1. Mo3Ga3Ge2As (space group Fdd2): r2SCAN+rVV10 volume 15.0 Å³ per atom
2. CuMg2GaSe4 (space group I-42m): r2SCAN volume 24.0 Å³ per atom
3. chalcopyrite silver indium ditelluride: AM05 volume 34.1 Å³ per atom [experiment: volume = 33.02 Å³/atom (diffraction)]
4. Gd2ZnTiO6 (space group P21/c): r2SCAN volume 11.6 Å³ per atom
5. ordered Ga0.25Al0.75As0.75Sb0.25 (space group Cm), biaxially strained by -1% in the (100) plane: r2SCAN volume 24.0 Å³ per atom
6. C5H3BrO2 (space group Pna21): r2SCAN+rVV10 volume 11.9 Å³ per atom [experiment: volume = 12.50 Å³/atom (173 K, diffraction)]
7. Hg2TeS (space group R3m): r2SCAN+rVV10 volume 30.1 Å³ per atom
8. SrYGa4 (space group I-4m2): PBEsol volume 22.2 Å³ per atom
9. Rb5LiO6 (space group Imm2): PBEsol volume 20.6 Å³ per atom
10. BaSr3Pd (space group Pmn21): r2SCAN+rVV10 volume 46.9 Å³ per atom
11. CuAuInSn2 (space group P3m1): PET-OMat-S (machine-learned potential) volume 23.6 Å³ per atom
12. Cu6GeO8 (space group R-3m): r2SCAN+U volume 12.5 Å³ per atom
13. MgCoRuP2 (space group I-4m2): r2SCAN volume 13.7 Å³ per atom
14. Mo2Rh3Pt3 (space group Pm): r2SCAN volume 14.6 Å³ per atom
15. Mg4V6N12Te (space group I-43m): r2SCAN volume 15.5 Å³ per atom
16. Cs3RbOBr2 (space group Immm): LDA volume 36.7 Å³ per atom
17. CuSbSe (space group Pmn21): r2SCAN volume 21.4 Å³ per atom
18. Li3ZrCl7 (space group Cm): r2SCAN+rVV10 volume 27.0 Å³ per atom
19. iridium dinitride (space group P21/c): r2SCAN volume 9.2 Å³ per atom
20. copper monoxide (space group F-43m): HSE06 volume 11.2 Å³ per atom [experiment: CuO (C2/c): volume = 10.13 Å³/atom (diffraction)]
21. Sr4Pt2Ag (space group R-3m): r2SCAN volume 29.2 Å³ per atom
22. LiTiVSe4 (space group Cm): r2SCAN volume 20.9 Å³ per atom
23. C26H26Br2N2Se3 (space group P-1): HSE06+D3(BJ) (remark: doubtful: the cell isn't fully relaxed) volume 10.9 Å³ per atom
24. KLiCdSe2 (space group C2/m): LDA volume 26.0 Å³ per atom
25. Al2HfO5 (space group Cmcm): r2SCAN volume 11.0 Å³ per atom
26. NaTlRuF6 (space group F-43m): SevenNet-l3i5 (machine-learned potential) volume 16.5 Å³ per atom
27. Cs2(O2)F6 (space group P1): r2SCAN volume 20.2 Å³ per atom
28. CrMn5Ru2 (space group C2): r2SCAN volume 13.7 Å³ per atom
29. Na2Ti2Sb2O (space group I4/mmm): PBE+D3 volume 19.6 Å³ per atom [experiment: volume = 20.40 Å³/atom (diffraction)]
30. Ag2Te2O5 (space group Ima2): r2SCAN+rVV10 volume 14.7 Å³ per atom
31. BaSr2Cu3O6 (space group P4/mmm): r2SCAN+U volume 15.0 Å³ per atom
32. C10H7F2N3O (space group P-1), pressurized to 1.5 GPa: SevenNet-0+D3(BJ) (machine-learned potential) volume 9.0 Å³ per atom [experiment: C10H7F2N3O (P-1) at ambient pressure: volume = 10.66 Å³/atom (294 K, diffraction)]